Pt<sub>7</sub>Ni [No. 225] (-2% uniaxial strain parallel to [111]) was studied in PBEsol+DMFT, where its electronic heat capacity coefficient γ equals 33.904 mJ/(mol K²).

Within PBEsol+DMFT, a freestanding sheet of ordered NiSe<sub>0.5</sub>S<sub>1.5</sub> [No. 164] (2L) is found to have an electronic heat capacity coefficient γ of 4.113 mJ/(mol K²).

Zr<sub>2</sub>VS<sub>4</sub>Se<sub>2</sub> [No. 156] (at 6 GPa) was studied in PBEsol+DMFT, where its electronic heat capacity coefficient γ equals 14.796 mJ/(mol K²).

A (10-10) slab of Ti<sub>2</sub>Co<sub>3</sub>Ga [No. 164] (slab thickness = 3.5 Å) was studied in PBEsol+DMFT, where its electronic heat capacity coefficient γ equals 28.062 mJ/(mol K²).

A (110) slab of MgZrCo<sub>2</sub> [No. 225] (slab thickness = 4.3 Å) was studied in PBEsol+DMFT, where its electronic heat capacity coefficient γ equals 11.472 mJ/(mol K²).

Within PBEsol+DMFT, ordered Zr<sub>0.5</sub>Ti<sub>0.5</sub>SeTe [No. 156] (at 1.5 GPa) is found to have an electronic heat capacity coefficient γ of 2.355 mJ/(mol K²).

Within PBEsol+DMFT, CdRhNiIn [No. 216] is found to have an electronic heat capacity coefficient γ of 8.876 mJ/(mol K²).

Mg<sub>4</sub>Co<sub>3</sub>PtSb<sub>4</sub> [No. 215] was studied in PBEsol+DMFT, where its electronic heat capacity coefficient γ equals 36.35 mJ/(mol K²).

Within PBEsol+DMFT, LaNiO<sub>3</sub> [No. 74] (-4.5% biaxial (001) strain at constant perpendicular cell length) is found to have an electronic heat capacity coefficient γ of 7.055 mJ/(mol K²). In the lab, LaNiO3 (R-3c) shows a Sommerfeld coefficient of 11.7 mJ/(mol K²) (on a single crystal).

Co<sub>2</sub>Al<sub>2</sub>PbSi [No. 74] was studied in PBEsol+DMFT, where its electronic heat capacity coefficient γ equals 14.874 mJ/(mol K²).

A (0001) slab of hcp Co (slab thickness = 17.9 Å) was studied in PBEsol+DMFT, where its electronic heat capacity coefficient γ equals 15.64 mJ/(mol K²).

Mn<sub>2</sub>Fe<sub>3</sub>Co<sub>2</sub> [No. 107] was studied in PBEsol+DMFT, where its electronic heat capacity coefficient γ equals 60.739 mJ/(mol K²).